Calculated properties

Task: estimate the HSE result for BiCr2GeO8 [Cmmm].
Answer: largest unsigned sphere-projected magnetic moment among chromium sites 2.17 μB and largest unsigned sphere-projected magnetic moment among oxygen sites 0.14 μB

Task: estimate the HSE result for Ba4YNb3O12 [Im-3m].
Answer: largest unsigned sphere-projected magnetic moment among niobium sites 0.30 μB

In the lab, CoO6Sr2Te (P21/c) shows an ordered moment of 2.15 μB (for Co, 2.9 K, neutron powder diffraction).
Q: What does HSE give for triclinic CoO6Sr2Te [#2]?
A: The largest unsigned sphere-projected magnetic moment among cobalt sites is 2.63 μB.

Task: estimate the HSE result for orthorhombic Cu2GaO7Sr2Tb [#46] (remark: 4f moments left out).
Answer: largest unsigned sphere-projected magnetic moment among copper sites 0.68 μB

Q: What does HSE give for Sr3TaO6 [P21/c]?
A: The largest unsigned sphere-projected magnetic moment among oxygen sites is 0.26 μB.

Q: What does HSE give for CsHgGa2Br8 [R-3]?
A: The largest unsigned sphere-projected magnetic moment among mercury sites is 0.41 μB.

Q: What does HSE give for triclinic FeNa3O6Pd2 [#2]?
A: The largest unsigned sphere-projected magnetic moment among iron sites is 4.03 μB, the largest unsigned sphere-projected magnetic moment among palladium sites is 0.56 μB and the largest unsigned sphere-projected magnetic moment among oxygen sites is 0.27 μB.

Q: What does HSE give for AgCr2O6 [P-1]?
A: The largest unsigned sphere-projected magnetic moment among chromium sites is 0.80 μB.

Task: estimate the HSE result for tetragonal PdRhSbSnSr [#129].
Answer: largest unsigned sphere-projected magnetic moment among rhodium sites 0.43 μB

Task: estimate the HSE result for AgMg(SO4)2 [C2/m].
Answer: largest unsigned sphere-projected magnetic moment among silver sites 0.55 μB

Experiment gives IrLa2O6Zn (monoclinic double perovskite, P21/c) an ordered moment of 0.87 μB (for Ir, 1.8 K, neutron powder diffraction).
Task: estimate the HSE result for rhombohedral IrLa2O6Zn [#148].
Answer: largest unsigned sphere-projected magnetic moment among iridium sites 0.51 μB

Task: estimate the HSE result for trigonal Cl7INb3 [#156].
Answer: largest unsigned sphere-projected magnetic moment among niobium sites 0.17 μB